Formula & Symmetry & System & observed & Method & Remark & Result \\
\hline
chalcopyrite ZnGeP2 & I-42d & - & smallest direct gap 2.34 eV (300 K, reflectance spectra) & HSE06 & - & calculated minimum direct band gap 2.04 eV \\
Hf5ZrN5 & C2/m & - & - & r2SCAN & - & small-sphere absorption in water over the 400–700 nm range 22 μm²/μm³; small-sphere absorption in water over the 700–1350 nm range 4.6 μm²/μm³ \\
BaPt3Cu2 & P6/mmm & - & - & TM & - & formation enthalpy -0.42 eV/atom \\
largely disordered NiPb on amorphous ZrO2 & - & - & - & r2SCAN & a learned potential made the glass & work function of the separated electrode 3.974 eV; unrelaxed work of separation 0.510 J/m^2 \\
Ag3Au3Sn2 & C2/m & - & - & r2SCAN & - & ⟨V_Bader⟩(Ag) 17.7 Å3; ⟨V_Bader⟩(Au) 21.0 Å3; ⟨V_Bader⟩(Sn) 19.0 Å3 \\
Ba5Ta2O9(O2) & Cmcm & - & - & HSE06 & - & calculated bandgap energy 4.48 eV \\
V6MoGe & Cmmm & - & - & r2SCAN & - & formation enthalpy -0.19 eV/atom \\
Ba2WO5 & Pnma & - & band gap 3.9 eV (powder, UV-vis diffuse reflectance) & DSH & - & calculated widest band gap in the vicinity of the Fermi level 5.503 eV; calculated E_gap (HOMO-LUMO) 5.503 eV \\
Pt5Ga3 on CdS(10-10) & - & - & - & r2SCAN with HSE06 band edges & this method failed its lab check & ΦBn 0.43 eV; ΦBp 1.73 eV \\
ordered Mg0.5Hg0.5SiP2 & I-4 & V(Si) defect, defect at 2d (0, 0.5, 0.75), synthesis conditions under which it forms most readily & - & r2SCAN with HSE06 band edges & further charges may be stable & formation energy (charge +4, Fermi level at VBM) 1.21 eV; formation energy (charge +3, Fermi level at VBM) 0.95 eV; formation energy (charge +2, Fermi level at VBM) 0.71 eV; formation energy (charge +1, Fermi level at VBM) 1.57 eV; formation energy (charge 0, Fermi level at VBM) 2.29 eV; formation energy (charge -1, Fermi level at VBM) 3.93 eV \\
LiAlAs2O7 & C2 & - & - & r2SCAN & - & Pugh ratio (K/G) 2.20; longitudinal speed of sound 6.85 km s⁻¹; transverse elastic wave velocity vt 3.64 km s⁻¹; average sound velocity 4.07 km s⁻¹; θD 549 K; minimum lattice contribution to the thermal conductivity 1.6 W/m-K \\
ScRhIn4Ga & P4/mmm & - & - & r2SCAN & - & optical dielectric constant (real part, 633 nm) -5.1; absorptive part ε2 of the complex permittivity for 633 nm light 25 \\
ScNbV4In2 & P4/mmm & double counting: fixed, bands: r2scan, kelvin: 600 & - & r2SCAN+DMFT at 600 K with a fixed double counting & - & proportion of states on the magnetic ions at the poorer edge of the DMFT band gap, defined as 0 if the gap is absent or set by a broad band 0.00 % \\
VTi3C3N & R3m & - & - & HSE06 & - & density of states within about 0.4 eV of the Fermi energy 0.249 states/eV per atom \\
BaZnF4 & Cmc21 & - & - & RPBE, Reuss's bound, as under hydrostatic pressure & - & bulk elastic modulus 47 GPa \\
SrScRh2 & P4/mmm & - & - & r2SCAN & - & optical dielectric constant (real part, 633 nm) -3.4; absorptive part ε2 of the complex permittivity for 633 nm light 11 \\
Bi17W3O33 & P1 & - & - & r2SCAN+U shifted to the HSE06 gap & - & calculated absorption onset relative to the band gap 0.29 eV; α at 589 nm (direct transitions only) 7.0 per μm; theoretical maximum power conversion efficiency of a 0.5 μm thick solar cell from direct absorption 27.3 % \\
MgZnSe (Mg content 24.4%) & F-43m & randomly substituted solid solution & - & HSE06 & - & calculated Eg (with SOC) 2.59 eV; calculated bandgap bowing coefficient b 0.31 eV \\
KReF6 & R-3m & - & - & r2SCAN & - & net spin moment 0.25 μB/atom \\
amorphous Al34Ba30La28Si8 oxide & - & - & - & r2SCAN+rVV10 & a learned potential made the glass; this method failed its lab check; its conductivities tend to be low & thermal conductivity at 300 K from Allen-Feldman theory 0.588 W/m-K; thermal diffusivity a (T = 300 K) 0.304 mm²/s \\
BN & F-43m & electrons & - & r2SCAN + spin-orbit coupling & - & (PF/τ)_max (300 K) 9.2 ×10¹⁰ W/(m K² s); (PF/τ)_max (600 K) 25 ×10¹⁰ W/(m K² s); (PF/τ)_max (900 K) 46 ×10¹⁰ W/(m K² s) \\
Ag2AsS3 & Imm2 & - & - & r2SCAN & - & rigidity modulus 12.0 GPa; modulus of elasticity in tension 33.4 GPa; Poisson coefficient 0.39; crystallographic density Dx 4.73 g/cm3; bulk modulus of elasticity 47.7 GPa; universal anisotropy index (5G_V/GR + KV/KR − 6) 2.7 \\
CaWO4 & I41/amd & (110) surface, ending in 2 O over CaW, from the bulk band edges & - & HSE06 & - & conduction band minimum below the vacuum level 2.97 eV \\
AgInTeSe & I212121 & - & - & HSE06+D3 & - & calculated bandgap energy 1.04 eV \\
Mg4RhCu & P4/mmm & - & - & r2SCAN & - & width of the photon-energy range with hyperbolic dispersion 0.00 eV; avg. Im ε_inter for λ from 800 to 2500 nm 27 \\
Tl5Cd2Cl12 & C2/m & - & - & r2SCAN+rVV10 & - & magnetic polarization J 0.022 T; Fermi-level spin polarization -65 % \\
BaFeAl4 & Pmma & - & - & r2SCAN & - & Ba 5d contribution to N(EF) in states per eV per Ba atom 0.43; Fe 3d contribution to N(EF) in states per eV per Fe atom 1.29; Al 3p contribution to N(EF) in states per eV per Al atom 0.31 \\
ordered Sc0.2In0.8N & I4/m & - & - & PET-MAD-S 1.6 (machine-learned potential) & - & formation enthalpy -0.37 eV/atom \\
MnB4 & Pnnm & +1% (100) biaxial strain & - & PBEsol+DMFT & - & highest long-lived on-site d-electron moment in the paramagnetic (PM) phase 0.472 μB; instantaneous d-shell moment (maximum over sites) 1.799 μB; mass enhancement factor 1.967 \\
CmH2Br & R-3m & - & - & r2SCAN+rVV10 & - & total magnetic moment 0.00 μB per formula unit \\
Ba3YHf2O9 & P-3m1 & - & - & r2SCAN & - & net spin moment 0.07 μB/atom \\
Ruddlesden-Popper Rb3Cd2Cl7 & - & - & - & r2SCAN & doubtful & directionally averaged hole effective mass (harmonic mean) 2.010 m_e \\